Calculated properties

Crystal  Symmetry  System  Functional  Remark  Result  experiment
orthorhombic La₂NiSi₃  Fmmm  -  DFT-r2SCAN  -  unscreened intraband plasma energy 2.65 eV; minimum Drude plasma frequency over polarization directions 2.58 eV; lowest plasmon energy 14.10 eV; solar-weighted absorptance of an optically thick sample 52 %; T_lum (film thickness 10 nm) 27 %; bandwidth of hyperbolic dispersion 0.00 eV  -
orthorhombic perovskite CaTiO₃  -  substitutional Al on the Ti site, at the chemical potential limit most favorable to the defect  r2SCAN with HSE06 band edges  further charges may be stable; By its imaginary polar vibration the perfect crystal would distort at 0 K, and these numbers are for the undistorted form  defect formation energy at the valence band maximum (q = -1) 2.01 eV  -
tetragonal Tb₂O(SeO₃)₂  P4₂/ncm  -  DFT-r2SCAN  -  u_rms,∥c(Tb, 298 K) 0.067 Å; √⟨u_⊥c²⟩ of Tb at 298 K 0.071 Å; u_rms,∥c(Se, 298 K) 0.074 Å; √⟨u_⊥c²⟩ of Se at 298 K 0.071 Å; u_rms,∥c(O, 298 K) 0.087 Å; √⟨u_⊥c²⟩ of O at 298 K 0.091 Å  -
bilayer with MoSSe on top of PtSeTe  -  -  r2SCAN+rVV10 with HSE06 band edges  -  ΔE_c (top layer relative to the bottom layer) 0.096 eV  -
rhombohedral Ba₃Bi₂O₈  R-3m  -  DFT-r2SCAN  -  formation energy from the elements -1.92 eV per atom  -
triclinic Zn₃(BO₃)₂  P-1  -  DFT-r2SCAN  -  ratio of bulk to shear moduli (K/G) 2.59; longitudinal speed of sound 5.52 km/s; S-wave velocity V_S 2.78 km/s; v_m 3.12 km/s; Debye characteristic temperature 414 K; minimum lattice thermal conductivity 1.2 W/mK  -
monoclinic Ba₆TeS₅  C2/m  -  r2SCAN+rVV10  -  average frequency weighted by the Ba partial VDOS 87 cm⁻¹; average frequency weighted by the Te partial VDOS 96 cm⁻¹; average frequency weighted by the S partial VDOS 170 cm⁻¹  -
monoclinic BaBePuN₃  P2₁/m  -  DFT-r2SCAN  -  V/N 15.4 Å³/atom  -
Sr7H12Cl2  P-6  -  DFT-r2SCAN  -  Fröhlich polaron coupling constant for holes 5.13; average longitudinal optical (LO) phonon energy 87 meV  -
triclinic C₄H₁₈N₂O₉P₂  P-1  -  r2SCAN+rVV10  -  E above hull 83 meV per atom; cohesive energy (E_coh) 4.23 eV per atom; theoretical density 1.73 g/cc  -
cubic perovskite AgMgF₃  -  -  DFT-r2SCAN  -  E above hull 15 meV per atom; cohesive energy (E_coh) 4.20 eV per atom; theoretical density 5.25 g/cc  -
trigonal PtS₂  P-3m1  temperature: 300  Boltzmann equation in r2SCAN+rVV10  relaxed again to a c axis 8% longer than its try's  average κ_L at 300 K (BTE, r2SCAN) 86.25 W/mK; smallest eigenvalue of the κ_L tensor at 300 K (r2SCAN-BTE) 4.51 W/mK; max-to-min anisotropy ratio of the phonon thermal conductivity at 300 K from r²SCAN BTE calculations 28.21; mean relative phonon linewidth at 300 K (BTE, r2SCAN) 0.27 %; r2SCAN BTE coherent share of κ_lat at 300 K 0.09 %  PtS2 (P-3m1): thermal conductivity = 85.6 W/(m K) (film, 4 nm, in the basal plane, 295 K, optothermal Raman)